DFT results

compound & space group & case & functional & remark & result & expt. \\
\hline
cubic BaBiO$_3$ & Fm$\bar{3}$m & hole transport & HSE06 + spin-orbit coupling & - & peak thermoelectric power factor per relaxation time at 300 K 41 ×10¹⁰ W/(m K² s); peak thermoelectric power factor per relaxation time at 600 K 70 ×10¹⁰ W/(m K² s); peak thermoelectric power factor per relaxation time at 900 K 90 ×10¹⁰ W/(m K² s) & - \\
orthorhombic Ni$_3$(AsO$_4$)$_2$ & - & temperature: 300, grain: 50 & Boltzmann equation in PBEsol & without scattering by spins & average phonon thermal conductivity at 300 K from Boltzmann transport with the PBEsol functional 13.82 W/m-K; smallest eigenvalue of κ$_{lat}$ (PBEsol, phonon BTE, T = 300 K) 11.62 W/m-K; PBEsol-BTE phonon thermal conductivity anisotropy factor (maximum/minimum) at T = 300 K 1.34; average lattice thermal conductivity for a grain size of 50 nm at 300 K (BTE, PBEsol) 5.70 W/m-K & - \\
film of rock-salt NbN(100) on TaB(001) & - & - & r²SCAN+rVV10 & - & separation work 3.38 J m⁻²; minimum interfacial distance 2.15 Å; work function of NbN minus that of TaB -0.576 eV & - \\
film of Ag(111) on InGaZnO$_4$(11$\bar{2}$0) & - & - & r²SCAN+rVV10 & - & minimum interfacial distance 2.40 Å; interfacial dipole shift -0.205 eV & - \\
sillenite Bi$_{12}$SiO$_{20}$ & - & - & revPBE & - & incompressibility 40 GPa & bulk modulus = 63 GPa (powder, synchrotron X-ray diffraction under pressure) \\
rutile MgF$_2$ & - & - & OFR2 & - & polycrystalline shear modulus G 52.0 GPa; polycrystalline elastic modulus E 134 GPa; aggregate Poisson's ratio 0.287; stiffness matrix element C11 138 GPa; stiffness matrix element C12 97.5 GPa; stiffness matrix element C13 67.6 GPa & shear modulus = 55.06 GPa (rutile, polycrystal, 298 K, ultrasonic pulse), Young's modulus = 142 GPa (293 K), Poisson's ratio = 0.269, C11 = 138 GPa (single crystal), C12 = 90.03 GPa (single crystal, 300 K), C13 = 62 GPa (single crystal) \\
amorphous B69C31 at 2.101 g/cm³ & - & - & r²SCAN+rVV10 & a learned potential made the glass & harmonic heat capacity at 100 K 0.172 J/(g K); harmonic heat capacity at 150 K 0.393 J/(g K); harmonic heat capacity at 200 K 0.638 J/(g K); harmonic heat capacity at 250 K 0.871 J/(g K); harmonic heat capacity at 300 K 1.08 J/(g K); harmonic heat capacity at 400 K 1.40 J/(g K) & - \\
orthorhombic Pd$_2$Pt$_2$Zn & Immm & - & r²SCAN & - & unscreened intraband plasma energy 4.87 eV; smallest principal value of unscreened ħω_p 2.89 eV; lowest-energy plasmon 22.12 eV; Q$_{LSP}$ (−ε′/ε″) at 633 nm 0.61; solar absorptance at zero transmittance 30 %; visible light transmittance of a 10 nm film 20 % & - \\
trigonal RbGaZrBr$_6$ & P$\bar{3}$1c & - & r²SCAN+rVV10 & - & average QTAIM charge of Rb 0.86 e; average QTAIM charge of Ga 0.72 e; average QTAIM charge of Zr 2.26 e; average QTAIM charge of Br -0.64 e & - \\
CuCr2O4 & I41/amd & - & r²SCAN & doubtful: the cell's symmetry or starting geometry may have kept it from a lower structure & DOS within ~0.4 eV of E$_F$ 0.477 states/eV per atom & - \\
orthorhombic Ca$_3$MnO$_4$ & Pmmm & - & r²SCAN+U & - & bulk-to-shear modulus ratio 1.62; compressional wave velocity 7.75 km/s; transverse speed of sound 4.51 km/s; v$_m$ 5.01 km/s; θ$_D$ 633 K; κ$_L$,min 1.7 W/m-K & - \\
orthorhombic Ba$_2$PbSi$_2$O$_6$(SO$_4$) & Pnma & - & r²SCAN & - & distance to the convex hull 0.0 meV atom⁻¹; cohesive energy (E$_{coh}$) 5.66 eV per atom; volumetric mass density 4.95 g/cm3; ΔH$_f$ (incl. SOC) -2.667 eV per atom & - \\